According to DFT-HSE06, Ba7Fe7F34 (C2/m) has a calculated energy band gap of 1.69 eV.
At the DFT-r2SCAN level, Sc2Ni (C2/m) shows an EFG V_zz (Ni) of -5.35 ×10²¹ V/m², a η of the EFG at Ni of 0.41, a magnitude of e²qQ/h at the Ni site of 20.9 MHz and a highest pure quadrupole resonance frequency of nickel of 10.8 MHz.
According to r2SCAN + spin-orbit coupling, beta-SnS (Cmcm) (remark: The undoped crystal's own electrons and holes change the coefficient by 10 μV/K or more up to 10¹⁸ per cm³ at 600 K and up to 10¹⁹ at 900 K, and the second set's often at heavier doping and lower temperature too. Those values hang on the gap, and on giving electrons and holes the same relaxation time. r2SCAN usually makes a gap too narrow. HSE06 gives these bands a gap of 0.55 eV) has a conductivity-to-relaxation-time ratio (undoped, a direction, 300 K) of 0.0023 ×10¹⁸ per Ω m s, a conductivity-to-relaxation-time ratio (undoped, a direction, 600 K) of 0.12 ×10¹⁸ per Ω m s, a conductivity-to-relaxation-time ratio (undoped, a direction, 900 K) of 0.60 ×10¹⁸ per Ω m s, an intrinsic electrical conductivity in the b direction divided by the relaxation time at 300 K of 0.0040 ×10¹⁸ per Ω m s, an intrinsic electrical conductivity in the b direction divided by the relaxation time at 600 K of 0.24 ×10¹⁸ per Ω m s and an intrinsic electrical conductivity in the b direction divided by the relaxation time at 900 K of 1.3 ×10¹⁸ per Ω m s.
At the DFT-r2SCAN level, ScHfNi4 (F-43m) shows a density of states at the Fermi energy including spin-orbit interaction of 0.68 per eV per atom and a cohesive energy with SOC of 5.19 eV per atom.
At the DFT-r2SCAN level, Au1 S4 Ta2 (Imm2) shows a net magnetic moment μ of 0.00 μB/atom.
In experiments on Te (P3121), the C44 is 31.3 GPa (single crystal, 295 K, sound velocity), the Poisson's ratio is 0.33 (hexagonal), the longitudinal speed of sound is 2610 m/s, or 2.61 km/s (hexagonal, 293 K), the transverse speed of sound is 1.41 km/s (polycrystal, 98% dense, ultrasonic pulse-echo) and the Debye temperature is 153 K (low temperature limit). According to PET-OMAD-S (machine-learned potential), Te (P3₁21) has an elastic stiffness constant C44 of 45.64 GPa, a polycrystalline Poisson's ratio ν (Hill average) of 0.187, a polycrystalline longitudinal elastic wave velocity v_l of 3.207 km/s, an aggregate shear-wave velocity V_S of 1.990 km/s and a Debye temperature derived from elastic moduli of 206.1 K.
According to DFT-r2SCAN, Ga2 O6 Sb1 Sc1 (Pcc2) has a formation energy per atom of -2.26 eV per atom.
At the DFT-HSE06 level, a N-on-Se substitution in B4 Ba2 Se13 (P2₁/c) (site 4e at 0.09 0.12 0.49) shows a charge-state transition level (0/+1) referenced to the VBM of 0.58 eV, a donor ionization energy (0/+1) of 1.67 eV, an acceptor ionization energy (-1/0) of 0.73 eV and a charge-state transition level (-1/0) under the CBM of 1.52 eV.
According to r2SCAN+rVV10, Mg4 Pb1 S3 Se2 (Imm2) (remark: doubtful) has a hole conductivity effective mass (directional harmonic mean) of 2.088 m0.
According to r2SCAN+rVV10, Ca2YSe3 (P-3m1) has a reflectance (λ = 450 nm) of 13 %, a reflectance (λ = 550 nm) of 6 %, a reflectance (λ = 633 nm) of 7 % and a reflectance (λ = 650 nm) of 9 %.
According to r2SCAN+rVV10, Na₂Mg(SO₃)₂·2H₂O (P1̄) has a single-crystal elastic constant C24 of -11.9 GPa, a single-crystal elastic constant C25 of 1.8 GPa, a single-crystal elastic constant C26 of 3.0 GPa, a single-crystal elastic constant C34 of -23.0 GPa, a single-crystal elastic constant C35 of 1.7 GPa and a single-crystal elastic constant C36 of 0.2 GPa.
At the r2SCAN+rVV10 level, I6 Mg2 Sn1 (C2/m) shows an average QTAIM atomic volume of Mg of 6.6 Å^3, an average QTAIM atomic volume of Sn of 24.6 Å^3 and an average QTAIM atomic volume of I of 48.6 Å^3.
According to DFT-r2SCAN, In2 Pd5 (Pnma) has a g(E_F) of 0.25 per eV per atom.
At the PBEsol+DMFT level, BaMoAsO6 (P312) shows a largest lasting magnetic moment of any d shell in the paramagnetic regime of 0.768 μ_B and a largest instantaneous d-shell moment m_inst of 1.632 μ_B.
At the DFT-r2SCAN level, In2 Pt1 Rh1 (P4/mmm) shows an absorption cross section per unit volume of a small sphere in water from 400 to 700 nm of 23 μm²/μm³ and an absorption cross section per unit volume of a small sphere in water from 700 to 1350 nm of 6.6 μm²/μm³.
According to r2SCAN+rVV10, Au1 Ba1 Te3 Y1 (P2₁/m) has an average on-site harmonic force constant for barium of 62 N/m, an average on-site harmonic force constant for yttrium of 98 N/m, an average on-site harmonic force constant for gold of 31 N/m and an average on-site harmonic force constant for tellurium of 83 N/m.
At the DFT-r2SCAN level, Al2 S5 Sn2 (Pna2₁) shows a number of electrons in occupied 3p states per Al atom of 1.6, a number of electrons in occupied 5s states per Sn atom of 1.8, a Sn 5s-band center vs. VBM (occupied states) of -5.16 eV, a number of electrons in occupied 5p states per Sn atom of 1.6, a number of electrons in occupied 3p states per S atom of 4.7 and a S 3p-band center vs. VBM (occupied states) of -2.76 eV.
According to a hydrogen-like model (on r2SCAN+rVV10's band mass), interstitial Ga in monoclinic GaTe (remark: a hydrogen-like estimate) has a donor ionization energy of 0.03 eV and a depth of the defect's deepest level from the nearer band edge of 0.03 eV.
At the r2SCAN+U shifted to the HSE06 gap level, Ac1 Ni1 O6 Pu1 (P312) shows a n(E ⊥ c) at 589 nm of 2.44 and a real part of the refractive index for E ∥ c at 589 nm of 2.32.
At the r2SCAN+rVV10 with HSE06 band edges level, a tetragonal Hf₂Ge(101) contact to orthorhombic AgCuS(100) (remark: this method failed a lab check: a barrier's change between two metals on one substrate) shows an n-type barrier height of 0.346 eV and a p-type barrier height of 0.783 eV.
According to DFT-r2SCAN, ordered Mg₀.₅Zn₀.₅Se₀.₂₅Te₀.₇₅ (P3m1) has a V/N of 29.3 Å^3/atom.
At the r2SCAN with HSE06 band edges level, a P-on-Si substitution in Ag4 Cd1 S7 Si2 (Cc) (site 4a at 0.14 0.19 0.72, in the growth that favours it most) shows a defect formation energy at mid-gap of 0.74 eV.
At the r2SCAN+rVV10 level, Ba12 Pd5 Rh1 (C2/m) shows an EFG V_zz (Rh) of -0.79 ×10²¹ V/m² and a η of the EFG at Rh of 0.05.
At the DFT-r2SCAN level, Ba3 Na1 O6 Ru1 (R3̄c) shows a B/G ratio of 2.06, a longitudinal sound velocity of 5.09 km/s, a transverse speed of sound of 2.77 km/s, an average acoustic velocity of 3.09 km/s, a Debye temp. of 364 K and an amorphous limit of the lattice thermal conductivity of 0.93 W/m·K.
At the DFT-r2SCAN level, Cu2 S2 Se1 Si1 (Imm2) shows a rate of change of the top mode's frequency with pressure of 6.8 cm-1/GPa, a mode Grüneisen parameter of the highest-frequency phonon of 1.03, a lowest Grüneisen parameter among modes from 50 cm-1 upward of -0.7 and a K of 82 GPa.
At the DFT-HSE06 level, C11b Cr₂Al (I4/mmm) (at 2 GPa) shows a calculated energy band gap of 0.00 eV.
At the DFT-r2SCAN level, As2 Co1 Ru1 Sr1 (I4̄m2) shows an average QTAIM atomic volume of Sr of 18.9 Å^3, an average QTAIM atomic volume of Co of 13.1 Å^3, an average QTAIM atomic volume of Ru of 18.1 Å^3 and an average QTAIM atomic volume of As of 22.6 Å^3.
At the r2SCAN+rVV10 level, BiSe2 (C2/m) (at 600 K) shows a cubic anharmonic force as a percentage of the harmonic force at classical thermal displacements of 28, a percentage of the inverse lifetime of heat-carrying phonons due to four-phonon collisions of 16 and a percentage of lattice thermal conductivity from wave-like tunnelling of 16.
In the lab, Cu1 O3 Se1 (P21/c) shows an ordered moment of 0.73 μB (for Cu, the larger of two copper sites' moments, at 1.5 K, by neutron diffraction, on a powder and a single crystal). At the r2SCAN+U level, Cu1 O3 Se1 (Pbca) shows a highest spin moment in any atom-centred sphere of 0.72 μ_B and an energy of the most stable non-altermagnetic spin configuration with respect to the most stable altermagnetic one of -7.4 meV per magnetic atom.
At the HSE06 with r2SCAN's spin-orbit shift level, the PtSe₂/SnSe₂ vdW heterojunction shows a calculated E_g(SnSe₂) of 1.452 eV and a calculated E_g(PtSe₂) of 1.741 eV.
According to r2SCANh, O3 Sc1 Y1 (R3c) has a net magnetic moment μ of 0.00 μB/atom.
According to DFT-r2SCAN, Ir1 Mo1 Nb1 Ru1 (Pmmm) (on the lattice of NbRuIrCo) has a nearest-neighbor distance averaged over all atoms of 2.674 Å and a ⟨d_NN⟩ (Mo site, 12-fold coordination) of 2.692 Å.